cubic BiHf [No. 198]
functional: DFT-r2SCAN
resistivity at 300 K of a square wire 8 nm wide in r2SCAN: 44.8 μΩ cm

LaMg(100) [Pm-3m]/AgInTe2(001) [I-42d] junction
functional: r2SCAN+rVV10
remark: this method failed a lab check: work of separation
work of separation: 2.38 J/m²

tetragonal ZnCs3Br5 [No. 140]
functional: r2SCAN+rVV10 shifted to the HSE06 gap
onset of direct absorption at 1 per μm: 5.13 eV
calculated onset above band gap: 0.08 eV
onset of direct absorption at 10 per μm: 6.00 eV
direct absorption at 589 nm: 0.00 per μm
efficiency of an ideal solar cell 0.5 μm thick by direct absorption: 0.0 %

tetragonal In3CuN2S2 [No. 115]
functional: HSE12s
lowest optical phonon at the zone centre (negative if imaginary): 61.33 cm⁻¹

sodalite-type Al6Ca4O13, electron carriers
functional: HSE06 + SOC
highest power factor over relaxation time (300 K): 2.9 ×10¹⁰ W/(m K² s)
highest power factor over relaxation time (600 K): 8.0 ×10¹⁰ W/(m K² s)
highest power factor over relaxation time (900 K): 14 ×10¹⁰ W/(m K² s)

Y3Zn3In2 [Cmcm]
functional: DFT-r2SCAN
plasma frequency: 2.89 eV
rms Fermi velocity: 3.43 ×10⁵ m/s
resistivity times mean free path: 22.0 ×10⁻¹⁶ Ω m²
lowest plasma frequency: 2.43 eV
highest plasma frequency: 3.34 eV
resistivity times mean free path along best axis: 16.6 ×10⁻¹⁶ Ω m²

monoclinic Zn2Ba2Ge [No. 12]
functional: DFT-r2SCAN
resistivity times mean free path along worst axis: 79.9 ×10⁻¹⁶ Ω m²
spin polarisation of current: -20 %

Hg2Zn3S2Te3 [R3m], +3% shear strain between [1-100] and [11-20]
functional: DFT-r2SCAN
energy relative to the unstrained cell: 1.544 meV/atom
shear stress: 0.619 GPa

rhombohedral LaRbS2 [No. 166], at 300 K
functional: r2SCAN+rVV10
frequency below which heat is carried (50%): 52 cm-1
frequency below which heat is carried (90%): 108 cm-1

tetragonal WHfO4 [No. 109]
functional: DFT-r2SCAN
density of states within about 0.4 eV of the Fermi level: 0.357 states/eV per atom

orthorhombic Sc2MgO4 [No. 64], on the lattice of MgLu2O4
functional: mBEEF
remark: doubtful
hole mass (harmonic mean over directions): 1.271 m_e

orthorhombic Ga3PdMg2 [No. 25]
functional: DFT-r2SCAN
formation energy: -0.3 eV per atom

orthorhombic GaCu2La3 [No. 65]
functional: DFT-r2SCAN
interband ε2 (3 eV): 11
interband ε2 (5 eV): 8.0

orthorhombic GaLi2 [No. 63], -2% uniaxial strain along [010]
functional: DFT-r2SCAN
lattice constant a: 4.535 Å
lattice constant b: 9.194 Å
lattice constant c: 4.335 Å
density: 3.072 g/cm³
mean distance to the nearest neighbour: 2.626 Å
shortest distance from Ga to its first shell of neighbours: 2.588 Å
experimental value: GaLi2 (Cmcm): a = 4.562, b = 9.542, c = 4.364 Å (X-ray diffraction, on the paper's own axes)

BaNi2Ge [P63/mmc]
functional: DFT (LDA)
remark: doubtful: it includes the strain energy of another functional's geometry
formation energy: -0.4 eV per atom

film of CoSi(100) [P213] on GaAs(110) [F-43m]
functional: r2SCAN+rVV10 with HSE06 band edges
remark: this method failed a lab check: a barrier's change between two metals on one substrate
electron barrier: 0.75 eV
hole barrier: 0.56 eV